First-principles data

Crystal & Space group & System & Theory & Remark & Result & observed \\
\hline
tetragonal dichromium boride (Cr2B) & - & - & r2SCAN+DMFT at 600 K with a fixed double counting & - & DMFT magnetic-ion character of the band-edge states (lesser of the two edge values, 0 if there is no gap or a broad band defines it) 0.00 %; electronic heat capacity coefficient by DMFT 6.36 mJ/(mol K²) & Cr2B (Fddd): Sommerfeld coefficient 11.1 mJ/(mol K²) (from 2 to 10 K, from the heat capacity, on a polycrystal) \\
GaAl2Sb3 & Imm2 & - & PET-OMAD-S (machine-learned potential) & - & lowest q = 0 optical phonon frequency ν$_{opt}$ (minus sign if imaginary) 59.55 cm^-1; mean linear thermal expansivity at 300 K 4.513 ×10⁻⁶ K⁻¹; mean Gruneisen parameter ⟨γ⟩ (300 K) 0.503; Cp (300 K) 138.96 J/(mol K); S_298.15 209.22 J/(mol K) & - \\
CaSc3(BO3)4 & R32 & - & r2SCAN & - & C$_{V}$,m at 50 K 40 J/(mol K); C$_{V}$,m at 100 K 132 J/(mol K); C$_{V}$,m at 200 K 258 J/(mol K); C$_{V}$,m at 298 K 328 J/(mol K); C$_{V}$,m at 600 K 430 J/(mol K); C$_{V}$,m at 1000 K 470 J/(mol K) & - \\
Sn(SCN)$_{2}$ (tin(II) thiocyanate) & #2 & - & r2SCAN+rVV10 & - & C$_{V}$,m at 50 K 48.3 J/(mol K); C$_{V}$,m at 100 K 82.6 J/(mol K); C$_{V}$,m at 200 K 114.8 J/(mol K); C$_{V}$,m at 298 K 130.9 J/(mol K); C$_{V}$,m at 600 K 151.9 J/(mol K); C$_{V}$,m at 1000 K 162.4 J/(mol K) & - \\
Y$_{6}$Ag$_{5}$Sn & #71 & - & r2SCAN & - & formation energy relative to the convex hull 33 meV per atom; cohesive energy 3.94 eV/atom; density of states at the Fermi energy 0.60 per eV per atom; γ$_{bare}$ 17.0 mJ/(mol K²); mass per unit volume 6.76 g cm⁻³; formation enthalpy with spin-orbit coupling -0.412 eV/atom & - \\
V4Pt5Au & P4/mmm & - & r2SCAN & - & formation energy relative to the convex hull 49 meV per atom; cohesive energy 5.59 eV/atom; density of states at the Fermi energy 0.62 per eV per atom; γ$_{bare}$ 14.7 mJ/(mol K²); mass per unit volume 15.58 g cm⁻³; formation enthalpy with spin-orbit coupling -0.534 eV/atom & - \\
NbPtTe$_{5}$ & #63 & - & r2SCAN+rVV10 & - & formation energy relative to the convex hull 0.0 meV per atom; cohesive energy 4.07 eV/atom; density of states at the Fermi energy 0.21 per eV per atom; γ$_{bare}$ 3.50 mJ/(mol K²); mass per unit volume 7.81 g cm⁻³; formation enthalpy with spin-orbit coupling -0.428 eV/atom & - \\
Ba2PtSn3 & Fmmm & - & r2SCAN & - & formation energy relative to the convex hull 28 meV per atom; cohesive energy 4.06 eV/atom; density of states at the Fermi energy 0.49 per eV per atom; γ$_{bare}$ 6.90 mJ/(mol K²); mass per unit volume 6.90 g cm⁻³; formation enthalpy with spin-orbit coupling -0.792 eV/atom & - \\
MgNi$_{2}$Al$_{3}$ & #123 & - & r2SCAN & - & formation energy relative to the convex hull 105 meV per atom; cohesive energy 4.06 eV/atom; density of states at the Fermi energy 0.35 per eV per atom; γ$_{bare}$ 4.98 mJ/(mol K²); mass per unit volume 4.41 g cm⁻³ & - \\
Ca2LaAl9 & R-3m & - & r2SCAN & - & formation energy relative to the convex hull 0.0 meV per atom; cohesive energy 3.71 eV/atom; density of states at the Fermi energy 0.48 per eV per atom; γ$_{bare}$ 13.6 mJ/(mol K²); mass per unit volume 3.12 g cm⁻³ & - \\
non-crystalline silicon calcium oxynitride (Si$_{0.94}$Ca$_{0.06}$O$_{0.739}$N$_{0.801}$) & - & - & r2SCAN+rVV10 & a learned potential made the glass & vibrational entropy at 300 K 1.41 k_B per atom; ZPVE 107 meV per atom & - \\
PtS & P42/mmc & - & PET-OMAD-S (machine-learned potential) & - & mean linear thermal expansivity at 300 K 7.713 ×10⁻⁶ K⁻¹; mean Gruneisen parameter ⟨γ⟩ (300 K) 1.444; Cp (300 K) 44.06 J/(mol K); S_298.15 59.68 J/(mol K) & heat capacity 43.4 J/(mol K) (cooperite (B17), 298 K), standard entropy 55.06 J/(mol K) (298 K) \\
Mn4Ni3Al & Immm & - & PBEsol+DMFT & - & coefficient of the T-linear term in the electronic heat capacity 62.144 mJ/(mol K²) & - \\
Au4In3 & I4/mmm & - & r2SCAN & - & formation energy relative to the convex hull 65 meV per atom; cohesive energy 3.16 eV/atom; density of states at the Fermi energy 0.27 per eV per atom; γ$_{bare}$ 4.41 mJ/(mol K²); mass per unit volume 13.22 g cm⁻³; formation enthalpy with spin-orbit coupling -0.174 eV/atom & - \\
ZnInGeAs$_{3}$ & #8 & - & r2SCAN+rVV10 & - & formation energy relative to the convex hull 26 meV per atom; cohesive energy 3.17 eV/atom; density of states at the Fermi energy 0.003 per eV per atom; γ$_{bare}$ 0.048 mJ/(mol K²); mass per unit volume 5.47 g cm⁻³ & - \\
Rb$_{2}$Th$_{2}$S$_{5}$ & #64 & - & r2SCAN+rVV10 & - & entropy of lattice vibrations at 50 K 46.8 J/(mol K); entropy of lattice vibrations at 100 K 126.0 J/(mol K); entropy of lattice vibrations at 200 K 247.5 J/(mol K); entropy of lattice vibrations at 298 K 329.4 J/(mol K); entropy of lattice vibrations at 600 K 481.5 J/(mol K); entropy of lattice vibrations at 1000 K 594.9 J/(mol K) & - \\
Zr$_{2}$IrSi & #11 & - & r2SCAN & - & formation energy relative to the convex hull 67 meV per atom; cohesive energy 6.74 eV/atom; density of states at the Fermi energy 0.85 per eV per atom; γ$_{bare}$ 8.00 mJ/(mol K²); mass per unit volume 8.92 g cm⁻³; formation enthalpy with spin-orbit coupling -0.950 eV/atom & - \\
hexagonal DyIr6B4 & No. 191 & - & r2SCAN, quasi-harmonic to first order, at constant pressure, with the electrons' part, if any & - & heat capacity at constant pressure at 300 K (r2SCAN) 230 J/(mol K) & - \\
Ti$_{2}$W$_{2}$CN (100) & #119 & 6.3-Å-thick slab & PBEsol+DMFT & - & coefficient of the T-linear term in the electronic heat capacity 11.394 mJ/(mol K²) & - \\
Co$_{4}$Cu & #166 & - & PBEsol+DMFT & - & coefficient of the T-linear term in the electronic heat capacity 53.05 mJ/(mol K²) & - \\
Hf$_{2}$Ni$_{12}$P$_{7}$ & #174 & - & r2SCAN & - & formation energy relative to the convex hull 0.0 meV per atom; cohesive energy 5.13 eV/atom; density of states at the Fermi energy 0.33 per eV per atom; γ$_{bare}$ 16.4 mJ/(mol K²); mass per unit volume 8.66 g cm⁻³; formation enthalpy with spin-orbit coupling -0.739 eV/atom & - \\
GaCr$_{2}$O$_{6}$ & #136 & - & r2SCAN+U & - & formation energy relative to the convex hull 89 meV per atom; density of states at the Fermi energy 0.31 per eV per atom; γ$_{bare}$ 6.48 mJ/(mol K²); mass per unit volume 5.19 g cm⁻³ & - \\
BaP$_{3}$ & #12 & - & r2SCAN & - & entropy of lattice vibrations at 50 K 15.2 J/(mol K); entropy of lattice vibrations at 100 K 42.0 J/(mol K); entropy of lattice vibrations at 200 K 87.6 J/(mol K); entropy of lattice vibrations at 298 K 121.2 J/(mol K); entropy of lattice vibrations at 600 K 186.8 J/(mol K); entropy of lattice vibrations at 1000 K 236.8 J/(mol K) & - \\
Y$_{3}$Sc$_{2}$Sn$_{3}$ & #193 & - & r2SCAN & - & formation energy relative to the convex hull 0.0 meV per atom; cohesive energy 4.61 eV/atom; density of states at the Fermi energy 0.49 per eV per atom; γ$_{bare}$ 9.36 mJ/(mol K²); mass per unit volume 5.63 g cm⁻³; formation enthalpy with spin-orbit coupling -0.839 eV/atom & - \\
GaF$_{3}$ (gallium fluoride) & #167 & - & first-order quasi-harmonic phonons in HSE06 (with r2SCAN's k-mesh correction) & - & HSE06 direction-averaged linear CTE at 300 K 22.4 ×10⁻⁶ K⁻¹; Grüneisen γ (300 K, HSE06) 0.71; (∂P/∂T)_V at 300 K (HSE06) 1.96 MPa/K; HSE06 bulk modulus (Reuss average) at 300 K 28.4 GPa; HSE06 isobaric heat capacity at 300 K 83.2 J/(mol K); mean atomic volume at 300 K from the HSE06 hybrid functional with lattice vibrations included 12.57 Å3/atom & bulk modulus 28 GPa (powder, angle-dispersive X-ray diffraction up to 10 GPa), heat capacity 89 J/(mol K) (298.15 K), volume 11.77 Å³/atom (293 K, diffraction) \\
K$_{2}$Ag & #191 & - & r2SCAN & - & formation energy relative to the convex hull 222 meV per atom; cohesive energy 1.30 eV/atom; density of states at the Fermi energy 0.39 per eV per atom; γ$_{bare}$ 2.73 mJ/(mol K²); mass per unit volume 2.72 g cm⁻³ & - \\
Ga$_{2}$Al & #12 & - & r2SCAN & - & formation energy relative to the convex hull 65 meV per atom; cohesive energy 3.02 eV/atom; density of states at the Fermi energy 0.33 per eV per atom; γ$_{bare}$ 2.31 mJ/(mol K²); mass per unit volume 5.40 g cm⁻³ & - \\
YAu$_{2}$Si$_{2}$ & #139 & - & r2SCAN & - & formation energy relative to the convex hull 7 meV per atom; cohesive energy 4.66 eV/atom; density of states at the Fermi energy 0.23 per eV per atom; γ$_{bare}$ 2.75 mJ/(mol K²); mass per unit volume 9.74 g cm⁻³; formation enthalpy with spin-orbit coupling -0.619 eV/atom & - \\
AgNbWO$_{6}$ & #216 & temperature: 600 & self-consistent phonons (a learned potential corrected by r2SCAN+U, on DFT's structure as the potential relaxed it when warm) & - & lowest static mode frequency ω$_{min}$ of the superlattice at 600 K, calculated by SCPH using an interatomic potential corrected to r²SCAN+U 11 cm^-1; static frequency ω of the lowest-lying zone-boundary phonon that doubles the unit cell, calculated by SCPH at 600 K with a potential corrected to the r2SCAN+U level 11 cm^-1; static SCPH frequency of the lowest zone-centre optic mode at 600 K using an r2SCAN+U-corrected machine-learned potential 26 cm^-1; anharmonicity metric σ calculated by SCPH at 600 K with a potential corrected against r2SCAN+U 0.62; vibrational free energy F$_{vib}$ at 600 K from SCPH with an r2SCAN+U-corrected potential -82.6 meV per atom; SCPH lattice vibrational entropy at T = 600 K (r2SCAN+U-corrected ML potential) 343.8 J/(mol K) & - \\
Ca$_{2}$MgPt$_{4}$Al$_{3}$ & #115 & - & r2SCAN & - & formation energy relative to the convex hull 16 meV per atom; cohesive energy 4.98 eV/atom; density of states at the Fermi energy 0.39 per eV per atom; γ$_{bare}$ 9.2 mJ/(mol K²); mass per unit volume 8.51 g cm⁻³; formation enthalpy with spin-orbit coupling -1.018 eV/atom & - \\
ordered Zr$_{1.5}$Ti$_{0.5}$CIn & #156 & - & PBEsol+DMFT & - & coefficient of the T-linear term in the electronic heat capacity 2.680 mJ/(mol K²) & - \\
ZrTa$_{2}$MoSiGe & #5 & - & PBEsol+DMFT & - & coefficient of the T-linear term in the electronic heat capacity 8.952 mJ/(mol K²) & - \\